Computed values

## PdSnTe2 [R-3m]
PET-OMAD-S (machine-learned potential) results
bulk modulus: 67 GPa

## LaAuSeTe [R-3m]
r2SCAN+SOC results
energy of formation: -1.3 eV per atom

## Fe3Pd5 [Cmmm]
r2SCAN meta-GGA results
rms displacement at 298 K (Fe, a): 0.074 Å
rms displacement at 298 K (Fe, b): 0.092 Å
rms displacement at 298 K (Fe, c): 0.094 Å
rms displacement at 298 K (Pd, a): 0.083 Å
rms displacement at 298 K (Pd, b): 0.071 Å
rms displacement at 298 K (Pd, c): 0.074 Å

## Sr2Ta2O7 (strontium pyrotantalate) [Cmc21], electron transport
r2SCAN+SOC results
Seebeck coefficient at 300 K (doping 1e+18 per cm³): -504 μV/K
Seebeck coefficient at 300 K (doping 1e+19 per cm³): -308 μV/K
Seebeck coefficient at 300 K (doping 1e+20 per cm³): -130 μV/K
Seebeck coefficient at 300 K (doping 1e+21 per cm³): -37 μV/K

## TbAuIn [P-62m]
r2SCAN meta-GGA results
absorption of a small sphere in water (400 to 700 nm): 15 μm²/μm³
absorption of a small sphere in water (700 to 1350 nm): 3.8 μm²/μm³

## stibnite diantimony trisulfide
r2SCAN+rVV10, corrected for spin-orbit coupling results
energy of formation: -0.3 eV per atom
measured: formation enthalpy = -36 kcal/mol (298 K)

## LaPtN [P42/mmc]
r2SCAN meta-GGA results
bulk modulus: 136 GPa

## ordered CsRbBa0.5Sr0.5ThO4 [Pma2], carriers: holes
HSE06 hybrid DFT results
hole mass in HSE06, in the lightest direction: 2.29 mₑ
hole mass in HSE06, in the heaviest direction: 7.92 mₑ
assured density-of-states mass of the holes in HSE06: 2.96 mₑ
complexity factor of the holes in HSE06: 0.8
assured complexity factor of the holes in HSE06: 0.8
least vertical distance from the holes' band to the next, near its edge, in HSE06: 0.01 eV

## Hg2Mn2SF6 [Fd-3m]
r2SCAN+U results
field gradient Vzz (Mn): 2.34 ×10²¹ V/m²
field gradient's asymmetry (Mn): 0.01
quadrupole coupling size (Mn): 18.7 MHz
highest NQR line (Mn): 5.61 MHz
field gradient Vzz (S): 0.00 ×10²¹ V/m²
field gradient Vzz (F): 2.64 ×10²¹ V/m²

## Yb2O2(CN2) [P-3m1], (0001) surface, ending in O over Yb, from the bulk band edges
r2SCAN meta-GGA results
surface ionization energy: 6.2 eV

## CmPd3 [Pm-3m], [110] axis strained uniaxially by -1.5%
HSE06 hybrid DFT results
calculated band gap: 0.0 eV

## cubic zirconium(II) oxide
DFT (PBEsol) results
volume: 12 Å³ per atom
measured: volume = 12.33 Å³/atom (diffraction)

## MnFe3 [I4/mmm]
r2SCAN meta-GGA results
unscreened plasma energy of free electrons: 4.66 eV
lowest plasmon: 8.82 eV
plasmonic quality −ε1/ε2 at 633 nm: 0.02
sunlight absorbed by an opaque piece: 39 %
daylight through a 10 nm film: 32 %
width of hyperbolic range: 0.00 eV

## CaY2S4 [Pnma], Ca-on-Y antisite defect (Ca_Y), Wyckoff 4c, x = 0.39, y = 0.25, z = 0.92
r2SCAN with HSE06 band edges results
remark: further charges may be stable
transition level above valence band (0/-1): 0.30 eV
transition level below conduction band (0/-1): 2.16 eV

## Ba2InO3Br [P4/nmm], biaxially strained by -1% in the (001) plane
DFT (PBEsol) results
lowest optical phonon at the zone centre (negative if imaginary): 37.64 cm⁻¹
mean electronic relative permittivity: 4.429
long-wavelength refractive index (mean over directions): 2.104
birefringence (extraordinary less ordinary index): 0.000

## BaNiAs [Pnma]
r2SCAN+rVV10 results
field gradient Vzz (Ba): -8.04 ×10²¹ V/m²
field gradient's asymmetry (Ba): 0.28
quadrupole coupling size (Ba): 45.9 MHz
highest NQR line (Ba): 23.2 MHz
field gradient Vzz (Ni): 2.90 ×10²¹ V/m²
field gradient's asymmetry (Ni): 0.56

## Cs3In2Br9 [P63/mmc]
r2SCAN+rVV10 results
calculated least direct gap: 2.72 eV

## BaCu2GaS4 [I-42m]
optB88-vdW results
density of states within about 0.2 eV of the Fermi level: 0.480 states/eV per atom

## LiCaN [Pnma], holes
r2SCAN+SOC results
highest power factor over relaxation time (300 K): 17 ×10¹⁰ W/(m K² s)
highest power factor over relaxation time (600 K): 33 ×10¹⁰ W/(m K² s)
highest power factor over relaxation time (900 K): 35 ×10¹⁰ W/(m K² s)

## CuTaO3 [C2/m]
r2SCAN-L results
volume: 14 Å³ per atom

## kyawthuite (BiSbO4) [C2/c], interstitial Sb
DD-RSH-CAM results
remark: further charges may be stable
transition level above valence band (+5/+3): 2.18 eV
transition level below conduction band (+5/+3): 2.88 eV
transition level above valence band (+3/+1): 4.00 eV
transition level below conduction band (+3/+1): 1.06 eV

## K4TlPu3Se8 [R-3m]
r2SCAN+rVV10 results
electrons per atom (filled shells, Pu 5f): 5.2
band centre from the Fermi level (filled shells, Pu 5f): -1.19 eV
electrons per atom (filled shells, Se 4p): 4.7
band centre from the Fermi level (filled shells, Se 4p): -2.30 eV

## ordered Ru3Al2.5Ga1.5 [Pm], constrained to the Co6Al5Ga3 lattice
r2SCAN meta-GGA results
calculated band gap: 0.0 eV

## ZnAs (zinc monoarsenide) [Imm2]
r2SCAN meta-GGA results
field gradient Vzz (Zn): 5.48 ×10²¹ V/m²
field gradient's asymmetry (Zn): 0.24
quadrupole coupling size (Zn): 16.2 MHz
highest NQR line (Zn): 4.79 MHz
field gradient Vzz (As): 25.3 ×10²¹ V/m²
field gradient's asymmetry (As): 0.10

## CoPS [Pca21]
r2SCAN meta-GGA results
refractive indices for light polarised (along a): 4.087
refractive indices for light polarised (along b): 4.070
refractive indices for light polarised (along c): 4.098

## Ba2Co2ClF7 [P21/m]
r2SCAN+U results
energy of formation: -3.2 eV per atom

## monolayer InSe/TiSe2
r2SCAN+rVV10 results
unrelaxed work of separation: 0.233 J/m²
spacing: 3.40 Å
work function of the contact: 5.51 eV
change of vacuum level on adding the sheet: -0.124 eV

## K4BeAs2 [R-3m]
HSE06 hybrid DFT results
energy of formation: -0.5 eV per atom

## Rb2TlInF6 [Fm-3m]
HSE06 hybrid DFT results
calculated band gap: 4.9 eV

## cuspidine-type Pr4Ga2O9, native Ga interstitial (Ga_i)
r2SCAN with HSE06 band edges results
remark: further charges may be stable
zero phonon line (electron capture at charge +2): 2.63 eV
relaxation energy (electron capture at charge +2): 1.16 eV
emission peak if radiative (electron capture at charge +2): 1.47 eV
emission width at 300 K (electron capture at charge +2): 0.68 eV

## Pd (palladium) [Fm-3m]
r2SCAN meta-GGA results
electron-phonon coupling constant λ: 0.381
electrons' mean free path at 300 K: 7.798 nm

## C20H14O2 [P-1], S-for-O substitution (S_O)
HSE06 hybrid DFT results
transition level above valence band (+1/0): 0.29 eV
transition level below conduction band (+1/0): 3.29 eV